| crystal | space group | case | functional | remark | result | experimental value |
|---|---|---|---|---|---|---|
| Sc4Sn2C | I4/mmm | - | r²SCAN | - | D(EF) with spin-orbit interaction 0.06 per eV per atom | - |
| Co3V | #194 | - | LAK | - | lattice constant a 5.128 Å; c-axis lattice parameter 12.925 Å | a = 5.032, c = 12.27 Å (diffraction) |
| BiCuBaSe3 | #11 | - | r²SCAN | - | wavenumber of the lowest-lying optical phonon at the Brillouin zone centre (negative if imaginary) 37.06 cm⁻¹ | - |
| Na2BiPaO6 | R3 | - | r²SCAN | - | splitting of the top two valence bands 0.23 eV | - |
| NbN(01-18) | #166 | - | GGA-PBEsol | - | vacuum work function 3.4 eV | NbN (phase not stated): work function = 3.92 eV |
| K6Ti2O7 | P21/c | - | r²SCAN | - | titanium electric field gradient (Vzz) 3.23 ×10²¹ V/m²; Ti quadrupolar asymmetry parameter ηQ 0.26; absolute value of eQV_zz/h at the titanium nucleus 19.3 MHz; highest ν_NQR(Ti) 4.11 MHz | - |
| LuNbO4 | P2/c | electrons | r2SCAN+SOC | - | S (300 K, doping 1e+18 cm⁻³) -682 uV/K; S (300 K, doping 1e+19 cm⁻³) -484 uV/K; S (300 K, doping 1e+20 cm⁻³) -289 uV/K; S (300 K, doping 1e+21 cm⁻³) -118 uV/K | - |
| SrSc2(SeO3)4 | P-1 | interstitial H | DD-RSH-CAM | - | ε(1+/1-) − Ev 4.50 eV; Ec − ε(1+/1-) 2.93 eV | - |
| Bi in place of Si at the interface of C54-TiSi2(311) on Si(111) | - | 1.3×10¹⁴ per cm² | HSE | the contact is strongly strained; an idealized interface; the same calculation in r2SCAN failed its lab check | impurity energy at the interface relative to the Si interior -1.11 eV; segregation energy E_seg referenced to C54-TiSi2 bulk (negative = favors interface) -1.15 eV; dopant transfer energy from bulk Si to bulk C54-TiSi2 0.04 eV | - |
| Li4Hg | I4/m | - | r²SCAN | - | cell volume per atom 18 Å³/atom | - |
| Ga12CoU4 | #229 | - | r²SCAN | - | net magnetization 0.0 μB per atom | - |
| PuRbGe2Br8 | #2 | - | r2SCAN+rVV10 | - | ΔHf -1.2 eV per atom | - |
| ilmenite-type ZnSnO3 | R-3 | +2.4% uniaxial strain along [0001] | r²SCAN | - | wavenumber of the lowest-lying optical phonon at the Brillouin zone centre (negative if imaginary) 111.8 cm⁻¹ | - |
| AuPd4La | #65 | in the LaPd4Cu lattice | HSE12s+SOC | - | DOS near EF (about ±0.2 eV) 0.206 states/eV per atom | - |
| HfTaN | P3m1 | - | r²SCAN | - | product of resistivity and electron mean free path along the least favourable axis 26.8 ×10⁻¹⁶ Ω m² | - |
| HfZnBa2Se5 | #36 | - | r2SCAN+rVV10 | - | ΔHf -1.8 eV per atom | - |